DFT results

* lanthanum tantalum nitride LaTaN3 [Cm]: r2SCAN + SOC spin splitting ΔEVB 5 meV, linear-in-k valence-band spin-splitting parameter 0.10 eV Å, CB spin splitting 32 meV, conduction-band spin-splitting constant α 0.37 eV Å
* Cu(100)/HfGe2(010): r2SCAN+rVV10 interface separation energy 2.94 J m-2, minimum distance across the interface d_min 2.47 Å, contact potential 0.692 eV
* Sc2NS [R-3m]: r²SCAN average volume per atom 14 Å^3/atom
* Ca3SeO6 [R-3]: r²SCAN shear modulus G 51.9 GPa, Young modulus 136 GPa, Poisson ratio (ν) 0.31, volumetric mass density 3.74 g/cm3, B 117 GPa, universal anisotropy index A^U 0.27
* Ti5Ir6Cu [Immm]: r²SCAN absorptive part of the interband relative permittivity at 3 eV 28, absorptive part of the interband relative permittivity at 5 eV 14
* manganese disulfide (MnS2) [P42/nmc], double counting: fixed, bands: r2scan, kelvin: 600: r2SCAN+DMFT at 600 K with a fixed double counting, paramagnetic DMFT bandgap Eg in the PM phase 0.0 eV, DMFT persistent local moment 1.65 Bohr magnetons, instantaneous local moment (DFT+DMFT) 2.53 Bohr magnetons; vs measured: MnS2 (Pa-3): band gap = 2.0 eV (approximate value quoted from Zhou et al.)
* Ti6ON [P-31c]: r²SCAN (remark: metallic, and in good metals electrons carry most of the heat) B/G 2.19, vl 7.45 km s⁻¹, transverse speed of sound 3.97 km s⁻¹, average sound velocity 4.44 km s⁻¹, Debye temperature 552 K, minimum lattice thermal conductivity 1.5 W m⁻¹ K⁻¹
* CaSc2Ni9 [R-3m]: r²SCAN free-carrier plasma frequency 3.04 eV, RMS Fermi velocity 2.58 ×10⁵ m/s, figure of merit ρ0λ 15.1 ×10⁻¹⁶ Ω m², ωp,min 2.33 eV, plasma frequency along the direction where it is highest 3.34 eV, electrical resistivity times electron mean free path (ρ·λ) for transport along the best axis 13.2 ×10⁻¹⁶ Ω m²
* intermetallic Mg3In [R-3m]: r²SCAN (remark: metallic, and in good metals electrons carry most of the heat) B/G 2.27, vl 4.50 km s⁻¹, transverse speed of sound 2.37 km s⁻¹, average sound velocity 2.65 km s⁻¹, Debye temperature 281 K, minimum lattice thermal conductivity 0.65 W m⁻¹ K⁻¹
* bilayer with PtSSe on top of In2Se3-oct: r2SCAN+rVV10 with HSE06 band edges (remark: this method failed a lab check: barrier for holes) valence band offset of In2Se3-oct with respect to PtSSe -0.799 eV
* 2H delafossite silver cobalt oxide: HSE computed minimum vertical gap between the valence and conduction bands 3.48 eV
* Sr2Cu(AsO4)2 [C2/m], (20-1)-oriented surface, Sr termination above O, from the bulk band edges: r²SCAN conduction band minimum below the vacuum level 3.3 eV
* barium praseodymium palladium oxide BaPr2PdO5 [P4/mbm]: r2SCAN shifted to the HSE06 gap refractive index perpendicular to the c axis at 589 nm 2.19, index of refraction along c at a wavelength of 589 nm 2.25
* titanium copper oxide Ti4Cu2O [Fd-3m], (110)-oriented surface, Ti3Cu2O termination above Cu: r²SCAN vacuum work function 3.7 eV
* titanium copper carbide Ti3CuC [Cmcm]: r²SCAN reflectance trough wavelength 440 nm, reflectance at the dip 40 %
* intermetallic ZnAl3 [Cmmm]: r²SCAN Vzz at the Zn nucleus 1.25 ×10²¹ V/m², Zn quadrupolar asymmetry parameter ηQ 0.15, magnitude of the Zn quadrupole coupling constant 3.68 MHz, position of the highest-frequency peak in the zinc NQR spectrum 1.10 MHz
* DyZnPO [R-3m], at 600 K: r²SCAN percentage ratio of third-order to harmonic forces under classical thermal sampling 25, percent of heat-carrying phonon scattering due to four-phonon processes 12, Wigner coherence term as a percentage of total κL 7
* iron hafnium tantalum oxide FeHfTaO6 [P42nm]: r2SCAN+U magnetic moment 0.0 μ_B/atom
* Nb3Ru3Ge2Si [P31m], 99Ru Mössbauer spectrum: r²SCAN Ru IS vs. Ru metal -0.25 mm/s, ruthenium nuclear quadrupole coupling e²Qq -0.21 mm/s, Vzz at the Ru nucleus -2.77 ×10²¹ V/m², Ru quadrupolar asymmetry parameter ηQ 0.19
* potassium lithium silver fluoride K2LiAgF6 [Fm-3m]: r²SCAN formation energy -2.4 eV per atom
* chalcopyrite silver gallium selenide: HSE06 + SOC intrinsic Saa(900 K) -563 μV K⁻¹, intrinsic Seebeck coefficient along the c axis at 900 K -566 μV K⁻¹
* intermetallic ScNi2Pt [P4/mmm]: r²SCAN μ_0M_s 0.14 T, spin polarization at EF -74 %
* HgCdGeSe4 [I-4]: r2SCAN+rVV10 pressure coefficient of the band gap dE_g/dP 16.6 meV/GPa, computed band-gap deformation potential dE_g/d ln V -0.63 eV, computed volume deformation potential of the minimum direct band gap -0.63 eV, B 37.8 GPa
* glassy silicon calcium phosphorus boron oxide (Si₀.₅₂Ca₀.₂₉P₀.₁₁B₀.₀₈O₁.₇₂₅): r2SCAN+rVV10 (remark: a learned potential made the glass; this method failed its lab check; its conductivities tend to be low) AF thermal conductivity at 100 K 0.404 W m⁻¹ K⁻¹, AF thermal conductivity at 150 K 0.540 W m⁻¹ K⁻¹, AF thermal conductivity at 200 K 0.628 W m⁻¹ K⁻¹, AF thermal conductivity at 250 K 0.691 W m⁻¹ K⁻¹, AF thermal conductivity at 400 K 0.802 W m⁻¹ K⁻¹, AF thermal conductivity at 500 K 0.843 W m⁻¹ K⁻¹